Calculated properties

cubic Ba$_{2}$GaNbO$_{6}$ (Fm-3m, #225) (at 300 K) was studied in DFT-r2SCAN, where its frequency at 50% cumulative lattice thermal conductivity equals 79 cm-1 and its frequency at 90% cumulative lattice thermal conductivity equals 278 cm-1.
Within DFT-HSE06, tetragonal TiMnSb (P4/nmm, #129) is found to have a near-Fermi-level density of states (DOS, window half-width ≈ 0.2 eV) of 0.259 states/eV per atom.
Within r²SCAN+U, orthorhombic TlCrO$_{3}$ (Pnma, #62) is found to have a largest spin magnetic moment in an atom-centered sphere of 2.41 Bohr magnetons, an avg. spin splitting (VBM − 1 eV to VBM) of 0.022 eV, an average spin splitting in the lowest 1 eV of unoccupied states of 0.025 eV and an energy by which the best altermagnetic configuration is favored over the best non-altermagnetic one of 3.6 meV per magnetic atom. In experiments on it, the ordered moment is 2.46 μB (for Cr, at 1.5 K, by neutron diffraction, on a polycrystal).
Within DFT-r2SCAN, orthorhombic europium borohydride (Pbcn, #60) is found to have a B/G of 2.16, a speed of longitudinal sound waves of 3.55 km/s, a shear wave velocity of 1.90 km/s, a Debye velocity of 2.12 km/s, a Debye temperature of 297 K and a lower limit of lattice thermal conductivity of 0.91 W/mK.